| Crystal | Space group | Case | Method | Result | lab value |
|---|---|---|---|---|---|
| Ta3B2 | P4/mbm | - | DFT (r2SCAN) | Ta phonon band center 171 cm⁻¹; B phonon band center 536 cm⁻¹ | - |
| GaTi₂C | R3m, #160 | +2% [11̄00] uniaxial strain, lateral dimensions fixed | hybrid DFT (HSE06) | near-Fermi-level density of states (DOS, window half-width ≈ 0.2 eV) 0.220 states/eV per atom; average band velocity magnitude at EF 6.065 10⁵ m/s; strain energy per atom 5.518 meV/atom; uniaxial stress (+ tensile, − compressive) 6.429 GPa | - |
| Ca₅Sb₃F | I4/mcm, #140 | holes | HSE06 + SOC | maximum PF/τ at 300 K 2.8 ×10¹⁰ W/(m K² s); maximum PF/τ at 600 K 9.8 ×10¹⁰ W/(m K² s); maximum PF/τ at 900 K 19 ×10¹⁰ W/(m K² s) | - |
| TaW₃Se₈ | P6̄m2, #187 | - | DFT (LDA) | near-Fermi-level density of states (DOS, window half-width ≈ 0.4 eV) 0.206 states/eV per atom | - |
| PtCoSc₂C | P4/mmm, #123 | - | r²SCAN + SOC | m_orb(Pt) for M ∥ a 0.033 μB; m_orb(C) for M ∥ a 0.003 μB | - |
| ScNiSr₂PO₃ | P4/nmm, #129 | - | DFT (r2SCAN) | CIE L* 50; a* -5; color parameter b* 8; CIELAB chroma C* 9 | - |
| CoScP(010) surface | Pnma, #62 | thickness t = 9.3 Å | r²SCAN+rVV10 | near-Fermi-level density of states (DOS, window half-width ≈ 0.2 eV) 0.646 states/eV per atom | - |
| TlScSe2 | P63/mmc | temperature: 900, bands: hse06, carriers: electrons, doping: 19 | AMSET without the carriers' screening of phonons (r²SCAN's bands fitted to HSE06's, with spin-orbit coupling) | thermoelectric power from AMSET for 10¹⁹ electrons/cm³ at 900 K -549 μV K⁻¹; peak n-type thermoelectric power factor S²σ at 900 K from AMSET 12.7 μW/(cm K²); peak n-type thermoelectric power factor S²σ at 900 K along the most favorable axis, from AMSET 18.2 μW/(cm K²); n-type power factor anisotropy at 900 K (AMSET, best-axis peak over worst-axis value at the same doping) 9.1; peak n-type ZT at 900 K with an assumed lattice thermal conductivity 0.75 | - |
| Ge₃Sb₂O₉ | P6₃/m, #176 | tin atom occupying an antimony lattice site (Sn_Sb) | r²SCAN+rVV10 with HSE06 band edges | zero-phonon line (ZPL) for electron capture at q = 0 2.66 eV; lattice relaxation energy for electron capture by the 0 charge state 1.03 eV; ⟨ħω⟩ (e⁻ capture, initial q = 0) 54 meV; luminescence band maximum for radiative capture of an electron by the defect with charge 0 1.62 eV; emission bandwidth at 300 K for electron capture by a center of charge 0 0.63 eV | - |
| Cu₂BaGeS₄ | P3₁21, #152 | - | DFT (r2SCAN) | cell volume per atom 22 Å3/atom | Cu2BaGeS4 (P31): volume = 21.65 Å³/atom (diffraction) |
| HgNa₅S₃ | C2/c, #15 | - | DFT (r2SCAN) | distance between the nearest mercury and sulfur atoms 2.77 Å; distance between the nearest sodium and sulfur atoms 2.79 Å | - |
| Ga₃Pt₁₂Mn | P4/mmm, #123 | - | DFT (r2SCAN) | Fermi-level density of states g(EF) in the presence of SOC 0.75 per eV per atom | - |